Values from experiment

Cs2NaInCl6 (cubic double perovskite, Fm-3m, 40 atoms per cell, 300 K, powder X-ray diffraction refinement) by measurement -> unit cell volume 1168 Å³, or 29.19 Å³ per atom
NiPbSe2O6 (Cmc21, Z = 4, 293 K, diffraction) by measurement -> unit cell volume 575.8 Å³, or 14.40 Å³ per atom